Calculated properties

Formula; Space group; Case; experiment; Theory; Remark; Result
intermetallic Sr3Pd3Zn; C2/m; -; -; r²SCAN; -; "EFG tensor eigenvalue Vzz for Zn 2.59 ×10²¹ V/m²; EFG asymmetry (Zn) 0.10; modulus of the zinc nuclear quadrupole coupling e²Qq/h 7.63 MHz; Zn NQR frequency ν_NQR (highest line) 2.28 MHz"
C11H6ClN4O3Re; P-1; -; -; r2SCAN+rVV10; -; "average QTAIM atomic volume of Re 13.8 Å3; average QTAIM atomic volume of C 9.5 Å3; average QTAIM atomic volume of O 19.0 Å3; average QTAIM atomic volume of N 13.9 Å3; average QTAIM atomic volume of H 5.7 Å3; average QTAIM atomic volume of Cl 33.3 Å3"
Ba2FeSbO6; Fm-3m; absolute temperature 300 K; -; r2SCAN+U; -; "frequency at which the normalised accumulated lattice thermal conductivity reaches 50% 78 cm^-1; frequency at which the normalised accumulated lattice thermal conductivity reaches 90% 237 cm^-1"
LiScTaCoCu2Al3; Pm; -; -; PET-OMat-S (machine-learned potential); -; B0 102 GPa
cobalt rhodium germanide (CoRh2Ge4); C2/m; -; -; r²SCAN; -; net magnetization 0.0 μB per atom
Mg3Al2Si3O12; Ia-3d; -; band gap = 8.7 eV (pyrope, 300 K, normal-incidence specular reflectance); HSE06; -; calculated bandgap 7.1 eV
zinc indium tin oxide (ZnIn2SnO6); R3; -; -; r²SCAN; -; "r.m.s. amplitude of thermal vibration of Zn along the c-axis at T = 298 K 0.097 angstrom; rms displacement of Zn perpendicular to c at 298 K 0.077 angstrom; r.m.s. amplitude of thermal vibration of In along the c-axis at T = 298 K 0.072 angstrom; rms displacement of In perpendicular to c at 298 K 0.064 angstrom; r.m.s. amplitude of thermal vibration of Sn along the c-axis at T = 298 K 0.066 angstrom; rms displacement of Sn perpendicular to c at 298 K 0.060 angstrom"
intermetallic Y2Sc6Zr; P6/mmm; -; -; r²SCAN; -; "Y 4d orbital occupancy per atom 2.3; centre of gravity of the occupied Y 4d states with respect to the Fermi energy -1.06 eV; Sc 3d orbital occupancy per atom 1.8; centre of gravity of the occupied Sc 3d states with respect to the Fermi energy -0.83 eV; Zr 4d orbital occupancy per atom 3.1; centre of gravity of the occupied Zr 4d states with respect to the Fermi energy -0.98 eV"
Ca2ZnGa2; C2/m; -; -; r²SCAN; -; "EFG tensor eigenvalue Vzz for Zn 4.02 ×10²¹ V/m²; EFG asymmetry (Zn) 0.09; modulus of the zinc nuclear quadrupole coupling e²Qq/h 11.9 MHz; Zn NQR frequency ν_NQR (highest line) 3.55 MHz"
lead nickel fluoride (PbNi2F6); P-31m; -; -; r2SCAN+rVV10; -; net magnetization 0.4 μB per atom
La2TiVN5; Cmc21; (010) surface, ending in half a plane of N over N; -; r²SCAN; -; tensile surface stress τ averaged over in-plane directions 0.4 N/m
potassium barium actinium oxide (KBa2AcO4); P2/m; -; -; r²SCAN; -; "mh* at 3° from [10−1] 0.44 m₀; hole effective mass along the b axis 5.5 m₀; mh* at 4° from [101] 6.4 m₀"
tetragonal pentamolybdenum trisilicide; I4/mcm; -; a = 9.648, c = 4.908 Å (powder XRD); revPBE; -; "unit-cell edge length a 9.715 angstrom; length of lattice vector c 4.934 angstrom"
copper manganese thorium oxide (Cu3Mn4ThO12); Im-3; -; -; r²SCAN; -; E_f -2.0 eV per atom
gadolinium nickel oxide (GdNiO2); P2_1/m; -; -; r²SCAN; the magnetic order is undecided; "largest atom-resolved magnetic moment 6.85 μB; μ_0M_s 1.12 T; energy advantage of parallel spin alignment over the best alternative arrangement -8 meV per magnetic atom"
intermetallic ZrNbCo; Fddd; -; -; r²SCAN; -; calculated bandgap 0.0 eV
BiOS; I4/mmm; conduction-band electrons; -; r2SCAN with spin–orbit coupling; The undoped crystal's own electrons and holes change the coefficient by 10 μV/K or more up to 10¹⁸ per cm³ at 600 K and up to 10¹⁹ at 900 K, and the second set's often at heavier doping and lower temperature too. Those values hang on the gap, and on giving electrons and holes the same relaxation time. r2SCAN usually makes a gap too narrow. HSE06 gives these bands a gap of 0.92 eV; "Seebeck coefficient at 300 K and a carrier concentration of 1e+18 cm⁻³ -406 uV/K; Seebeck coefficient at 300 K and a carrier concentration of 1e+19 cm⁻³ -212 uV/K; Seebeck coefficient at 300 K and a carrier concentration of 1e+20 cm⁻³ -61 uV/K"
intermetallic Zr6PdIn; I4/mmm; -; -; r²SCAN; -; DOS at EF 0.73 per eV per atom
Y3ScC2Te2; P3m1; -; -; PET-OMat-S (machine-learned potential); -; "G_VRH 58.97 GPa; isotropic Young's modulus in the Voigt–Reuss–Hill (VRH) scheme 144.7 GPa; second-order elastic constant C11 158.3 GPa; second-order elastic constant C12 47.96 GPa; second-order elastic constant C13 53.03 GPa; second-order elastic constant C33 172.0 GPa"
hafnium titanium phosphide (HfTiP); P-62m; +0.5% [11-20] uniaxial strain; -; PET-MAD-S 1.6 (machine-learned potential); -; atomic volume 16 A^3/atom
Ni5Zn2Al; I4/mmm; (114) surface, ending in Ni5Zn2Al over Ni5Zn2Al; -; r²SCAN; -; "outward shift δz of outer Zn atoms with respect to mid-slab 0.24 angstrom; outward shift δz of outer Al atoms with respect to mid-slab 0.03 angstrom"
barium tin phosphide (BaSnP); P4/nmm; -; -; r2SCAN+rVV10; metallic, and in good metals electrons carry most of the heat; "ratio of bulk to shear moduli (K/G) 2.48; longitudinal acoustic velocity 3.54 km/s; shear wave velocity 1.81 km/s; mean sound velocity vm 2.03 km/s; Debye temperature θD 190 K; glass limit of κ_lat 0.39 W/(m K)"
intermetallic PuMg2Bi2; P-3m1; -; -; r2SCAN+rVV10; -; "μ_0M_s 0.47 T; spin polarization at the Fermi level 99 %"
ZnAlAsSe; R3m; hole-type charge carriers; -; r2SCAN with spin–orbit coupling; -; "Seebeck coefficient at 300 K and a carrier concentration of 1e+18 cm⁻³ 436 uV/K; Seebeck coefficient at 300 K and a carrier concentration of 1e+19 cm⁻³ 253 uV/K; Seebeck coefficient at 300 K and a carrier concentration of 1e+20 cm⁻³ 124 uV/K; Seebeck coefficient at 300 K and a carrier concentration of 1e+21 cm⁻³ 48 uV/K"